Computed values

Compound & Symmetry & System & measured & Method & Result \\
\hline
IrCo$_{3}$Si$_{4}$ & R3, rhombohedral & - & - & PET-OMAD-S (machine-learned potential) & lowest optical phonon at the zone centre (negative if imaginary) 134.3 cm⁻¹; mean linear thermal expansion coefficient at 300 K 9.065 10⁻⁶/K; thermal expansion coefficient across the c axis at 300 K 9.405 10⁻⁶/K; thermal expansion coefficient along the c axis at 300 K 8.387 10⁻⁶/K; mean Grüneisen parameter at 300 K 1.992; heat capacity at constant pressure at 300 K 175.84 J/(mol K) \\
Mo$_{2}$IrNi & P4/mmm, tetragonal & - & - & DFT-PBEsol & lowest optical phonon at the zone centre (negative if imaginary) 148.3 cm⁻¹; mean linear thermal expansion coefficient at 300 K 7.023 10⁻⁶/K; mean Grüneisen parameter at 300 K 2.184; heat capacity at constant pressure at 300 K 96.96 J/(mol K); entropy at 298.15 K 124.96 J/(mol K) \\
Hf$_{3}$ZrN & Pm$\bar{3}$m, cubic & - & - & DFT (r2SCAN) & lowest optical phonon at the zone centre (negative if imaginary) 109.5 cm⁻¹; mean linear thermal expansion coefficient at 300 K 6.314 10⁻⁶/K; mean Grüneisen parameter at 300 K 1.351; heat capacity at constant pressure at 300 K 116.25 J/(mol K); entropy at 298.15 K 168.90 J/(mol K) \\
InGaAl2P4 & Amm2 & - & - & DFT (r2SCAN) & lowest optical phonon at the zone centre (negative if imaginary) 68.76 cm⁻¹; mean linear thermal expansion coefficient at 300 K 4.248 10⁻⁶/K; mean Grüneisen parameter at 300 K 0.651; heat capacity at constant pressure at 300 K 171.12 J/(mol K); entropy at 298.15 K 193.44 J/(mol K) \\
SrBe$_{2}$N$_{2}$ & I4/mcm, tetragonal & - & - & DFT-PBEsol & lowest optical phonon at the zone centre (negative if imaginary) 120.8 cm⁻¹; mean linear thermal expansion coefficient at 300 K 9.991 10⁻⁶/K; thermal expansion coefficient along the c axis at 300 K 27.15 10⁻⁶/K; mean Grüneisen parameter at 300 K 1.265; heat capacity at constant pressure at 300 K 79.85 J/(mol K); entropy at 298.15 K 76.20 J/(mol K) \\
scheelite-type ScVO$_{4}$ & I4$_{1}$/a, tetragonal & - & ScVO4 (zircon, I41/amd): linear thermal expansion coefficient = 12.95 10⁻⁶/K (along c, 293 to 1473 K, high-temperature XRD) & DFT-PBEsol & lowest optical phonon at the zone centre (negative if imaginary) 170.9 cm⁻¹; mean linear thermal expansion coefficient at 300 K 6.708 10⁻⁶/K; mean Grüneisen parameter at 300 K 1.157; heat capacity at constant pressure at 300 K 111.00 J/(mol K); entropy at 298.15 K 102.96 J/(mol K) \\
Lu$_{3}$AlN & Pm$\bar{3}$m, cubic & - & - & PET-OMAD-S (machine-learned potential) & lowest optical phonon at the zone centre (negative if imaginary) 93.87 cm⁻¹; mean linear thermal expansion coefficient at 300 K 9.485 10⁻⁶/K; mean Grüneisen parameter at 300 K 1.392; heat capacity at constant pressure at 300 K 114.75 J/(mol K); entropy at 298.15 K 172.15 J/(mol K) \\
NbMo3 & P4/mmm & - & - & DFT-PBEsol & lowest optical phonon at the zone centre (negative if imaginary) 146.7 cm⁻¹; mean linear thermal expansion coefficient at 300 K 4.996 10⁻⁶/K; thermal expansion coefficient across the c axis at 300 K 4.714 10⁻⁶/K; thermal expansion coefficient along the c axis at 300 K 5.560 10⁻⁶/K; mean Grüneisen parameter at 300 K 1.563; heat capacity at constant pressure at 300 K 94.40 J/(mol K) \\
TiIrSi & Pnma, orthorhombic & - & - & DFT-PBEsol & lowest optical phonon at the zone centre (negative if imaginary) 95.48 cm⁻¹; mean linear thermal expansion coefficient at 300 K 6.838 10⁻⁶/K; mean Grüneisen parameter at 300 K 1.771; heat capacity at constant pressure at 300 K 68.07 J/(mol K); entropy at 298.15 K 80.94 J/(mol K) \\
BeCdGe2As4 & I-4 & - & - & PET-OMAD-S (machine-learned potential) & lowest optical phonon at the zone centre (negative if imaginary) 64.44 cm⁻¹; mean linear thermal expansion coefficient at 300 K 5.904 10⁻⁶/K; mean Grüneisen parameter at 300 K 0.668; heat capacity at constant pressure at 300 K 181.76 J/(mol K); entropy at 298.15 K 257.36 J/(mol K) \\
RhAl$_{3}$ & Cmcm, orthorhombic & - & - & PET-OMAD-S (machine-learned potential) & lowest optical phonon at the zone centre (negative if imaginary) 125.0 cm⁻¹; mean linear thermal expansion coefficient at 300 K 12.16 10⁻⁶/K; mean Grüneisen parameter at 300 K 1.817; heat capacity at constant pressure at 300 K 91.32 J/(mol K); entropy at 298.15 K 106.52 J/(mol K) \\
Cu$_{2}$AgAlS$_{4}$ & I$\bar{4}$2m, tetragonal & - & - & DFT-PBEsol & lowest optical phonon at the zone centre (negative if imaginary) 63.53 cm⁻¹; mean linear thermal expansion coefficient at 300 K 4.619 10⁻⁶/K; mean Grüneisen parameter at 300 K 0.585; heat capacity at constant pressure at 300 K 182.96 J/(mol K); entropy at 298.15 K 246.96 J/(mol K) \\
BVO$_{4}$ & I4$_{1}$/amd, tetragonal & - & - & PET-OMAD-S (machine-learned potential) & lowest optical phonon at the zone centre (negative if imaginary) 161.9 cm⁻¹; mean linear thermal expansion coefficient at 300 K 3.964 10⁻⁶/K; thermal expansion coefficient across the c axis at 300 K 4.572 10⁻⁶/K; thermal expansion coefficient along the c axis at 300 K 2.749 10⁻⁶/K; mean Grüneisen parameter at 300 K 1.001; heat capacity at constant pressure at 300 K 89.58 J/(mol K) \\
RhAsS & P2$_{1}$3, cubic & - & - & PET-OMAD-S (machine-learned potential) & lowest optical phonon at the zone centre (negative if imaginary) 132.6 cm⁻¹; mean linear thermal expansion coefficient at 300 K 7.062 10⁻⁶/K; mean Grüneisen parameter at 300 K 1.379; heat capacity at constant pressure at 300 K 67.02 J/(mol K); entropy at 298.15 K 74.19 J/(mol K) \\
Zr$_{2}$CO & R$\bar{3}$m, rhombohedral & - & - & DFT-PBEsol & lowest optical phonon at the zone centre (negative if imaginary) 182.9 cm⁻¹; mean linear thermal expansion coefficient at 300 K 6.938 10⁻⁶/K; thermal expansion coefficient across the c axis at 300 K 6.991 10⁻⁶/K; thermal expansion coefficient along the c axis at 300 K 6.832 10⁻⁶/K; mean Grüneisen parameter at 300 K 1.664; heat capacity at constant pressure at 300 K 81.20 J/(mol K) \\
orthorhombic CdP$_{2}$ & - & - & CdP2 (P43212): heat capacity = 68.19 J/(mol K) (300 K) & DFT (r2SCAN) & lowest optical phonon at the zone centre (negative if imaginary) 57.55 cm⁻¹; mean linear thermal expansion coefficient at 300 K 6.404 10⁻⁶/K; mean Grüneisen parameter at 300 K 0.774; heat capacity at constant pressure at 300 K 65.85 J/(mol K); entropy at 298.15 K 88.14 J/(mol K) \\
HfAu$_{2}$ & I4/mmm, tetragonal & - & - & DFT-PBEsol & lowest optical phonon at the zone centre (negative if imaginary) 98.90 cm⁻¹; mean linear thermal expansion coefficient at 300 K 10.03 10⁻⁶/K; thermal expansion coefficient across the c axis at 300 K 9.876 10⁻⁶/K; thermal expansion coefficient along the c axis at 300 K 10.35 10⁻⁶/K; mean Grüneisen parameter at 300 K 2.327; heat capacity at constant pressure at 300 K 75.63 J/(mol K) \\
PtRh & R$\bar{3}$m, rhombohedral & - & - & DFT-PBEsol & lowest optical phonon at the zone centre (negative if imaginary) 127.1 cm⁻¹; mean linear thermal expansion coefficient at 300 K 8.008 10⁻⁶/K; thermal expansion coefficient across the c axis at 300 K 7.848 10⁻⁶/K; thermal expansion coefficient along the c axis at 300 K 8.329 10⁻⁶/K; mean Grüneisen parameter at 300 K 2.427; heat capacity at constant pressure at 300 K 50.76 J/(mol K) \\
TiRhAl$_{2}$ & P$\bar{6}$m2, hexagonal & - & - & DFT-PBEsol & lowest optical phonon at the zone centre (negative if imaginary) 132.2 cm⁻¹; mean linear thermal expansion coefficient at 300 K 9.607 10⁻⁶/K; thermal expansion coefficient across the c axis at 300 K 11.46 10⁻⁶/K; thermal expansion coefficient along the c axis at 300 K 5.901 10⁻⁶/K; mean Grüneisen parameter at 300 K 1.544; heat capacity at constant pressure at 300 K 93.28 J/(mol K) \\
Sc$_{2}$RuNi & P4/mmm, tetragonal & - & - & PET-OMAD-S (machine-learned potential) & lowest optical phonon at the zone centre (negative if imaginary) 140.5 cm⁻¹; mean linear thermal expansion coefficient at 300 K 10.15 10⁻⁶/K; thermal expansion coefficient across the c axis at 300 K 6.862 10⁻⁶/K; thermal expansion coefficient along the c axis at 300 K 16.73 10⁻⁶/K; mean Grüneisen parameter at 300 K 1.500; heat capacity at constant pressure at 300 K 94.56 J/(mol K) \\
Sc$_{3}$GaO & Pm$\bar{3}$m, cubic & - & - & DFT (r2SCAN) & lowest optical phonon at the zone centre (negative if imaginary) 148.5 cm⁻¹; mean linear thermal expansion coefficient at 300 K 10.92 10⁻⁶/K; mean Grüneisen parameter at 300 K 1.634; heat capacity at constant pressure at 300 K 113.55 J/(mol K); entropy at 298.15 K 134.65 J/(mol K) \\
CaLaAgCu & F$\bar{4}$3m, cubic & - & - & PET-OMAD-S (machine-learned potential) & lowest optical phonon at the zone centre (negative if imaginary) 70.78 cm⁻¹; mean linear thermal expansion coefficient at 300 K 15.82 10⁻⁶/K; mean Grüneisen parameter at 300 K 1.420; heat capacity at constant pressure at 300 K 99.60 J/(mol K); entropy at 298.15 K 183.96 J/(mol K) \\
Ta2O5 & Cmmm & at 1.5 GPa & Ta2O5 (phase not stated) at ambient pressure: linear thermal expansion coefficient = 0.8 10⁻⁶/K (300 to 673 K), standard entropy = 34.2 cal/(mol K) (298 K); Ta2O5 (β) at ambient pressure: heat capacity = 32.3 cal/(mol K) (298 K) & DFT-PBEsol & lowest optical phonon at the zone centre (negative if imaginary) 14.92 cm⁻¹; mean linear thermal expansion coefficient at 300 K -1.551 10⁻⁶/K; mean Grüneisen parameter at 300 K -0.477; heat capacity at constant pressure at 300 K 133.21 J/(mol K); entropy at 298.15 K 143.22 J/(mol K) \\
LaAgOS & Cmme, orthorhombic & - & - & DFT (r2SCAN) & lowest optical phonon at the zone centre (negative if imaginary) 21.91 cm⁻¹; mean linear thermal expansion coefficient at 300 K 11.77 10⁻⁶/K; mean Grüneisen parameter at 300 K 1.422; heat capacity at constant pressure at 300 K 91.44 J/(mol K); entropy at 298.15 K 129.04 J/(mol K) \\
KAuS & Cmcm & - & - & DFT (r2SCAN) & lowest optical phonon at the zone centre (negative if imaginary) 44.17 cm⁻¹; mean linear thermal expansion coefficient at 300 K 30.71 10⁻⁶/K; mean Grüneisen parameter at 300 K 1.143; heat capacity at constant pressure at 300 K 72.99 J/(mol K); entropy at 298.15 K 129.15 J/(mol K) \\
Sc$_{4}$YN$_{5}$ & Immm, orthorhombic & - & - & DFT (r2SCAN) & lowest optical phonon at the zone centre (negative if imaginary) 153.8 cm⁻¹; mean linear thermal expansion coefficient at 300 K 8.181 10⁻⁶/K; mean Grüneisen parameter at 300 K 1.857; heat capacity at constant pressure at 300 K 196.3 J/(mol K); entropy at 298.15 K 169.2 J/(mol K) \\
MgSc$_{2}$Sn & P4/mmm, tetragonal & - & - & DFT-PBEsol & lowest optical phonon at the zone centre (negative if imaginary) 141.3 cm⁻¹; mean linear thermal expansion coefficient at 300 K 13.50 10⁻⁶/K; mean Grüneisen parameter at 300 K 1.476; heat capacity at constant pressure at 300 K 98.52 J/(mol K); entropy at 298.15 K 133.92 J/(mol K) \\
TiIrBi & F-43m & - & - & PET-OMAD-S (machine-learned potential) & lowest optical phonon at the zone centre (negative if imaginary) 160.5 cm⁻¹; mean linear thermal expansion coefficient at 300 K 6.195 10⁻⁶/K; mean Grüneisen parameter at 300 K 1.288; heat capacity at constant pressure at 300 K 71.64 J/(mol K); entropy at 298.15 K 110.25 J/(mol K) \\
SrAuO$_{2}$ & P4/mmm, tetragonal & - & - & DFT (r2SCAN) & lowest optical phonon at the zone centre (negative if imaginary) 68.99 cm⁻¹; mean linear thermal expansion coefficient at 300 K 17.29 10⁻⁶/K; thermal expansion coefficient across the c axis at 300 K 8.612 10⁻⁶/K; thermal expansion coefficient along the c axis at 300 K 34.63 10⁻⁶/K; mean Grüneisen parameter at 300 K 2.027; heat capacity at constant pressure at 300 K 94.20 J/(mol K) \\
gamma-MgH$_{2}$ & Pbcn, orthorhombic & input symmetry: Pca21, No. 29 & MgH2 (P42/mnm): heat capacity = 8.443 cal/(mol K) (298 K), standard entropy = 31.1 J/(mol K) (single crystal, 298 K) & PET-OMAD-S (machine-learned potential) & lowest optical phonon at the zone centre (negative if imaginary) 177.8 cm⁻¹; mean linear thermal expansion coefficient at 300 K 7.141 10⁻⁶/K; mean Grüneisen parameter at 300 K 0.535; heat capacity at constant pressure at 300 K 35.61 J/(mol K); entropy at 298.15 K 31.80 J/(mol K) \\
SrO & P6$_{3}$/mmc, hexagonal & - & SrO (Fm-3m): linear thermal expansion coefficient = 13.7 10⁻⁶/K, heat capacity = 45 J/(mol K) (298.15 K, evaluated compilation); SrO (cubic, Fm-3m): linear thermal expansion coefficient = 13.5 10⁻⁶/K (293 to 923 K); SrO (rock-salt, Fm-3m): Grüneisen parameter = 1.68 (thermodynamic, from thermal expansion, compressibility and specific heat) & PET-OMAD-S (machine-learned potential) & lowest optical phonon at the zone centre (negative if imaginary) 113.1 cm⁻¹; mean linear thermal expansion coefficient at 300 K 11.64 10⁻⁶/K; thermal expansion coefficient across the c axis at 300 K 9.371 10⁻⁶/K; thermal expansion coefficient along the c axis at 300 K 16.19 10⁻⁶/K; mean Grüneisen parameter at 300 K 1.347; heat capacity at constant pressure at 300 K 45.44 J/(mol K) \\
TaSi2C3 & P3m1 & - & - & PET-OMAD-S (machine-learned potential) & lowest optical phonon at the zone centre (negative if imaginary) 94.21 cm⁻¹; mean linear thermal expansion coefficient at 300 K 2.284 10⁻⁶/K; mean Grüneisen parameter at 300 K 0.612; heat capacity at constant pressure at 300 K 95.88 J/(mol K); entropy at 298.15 K 82.74 J/(mol K) \\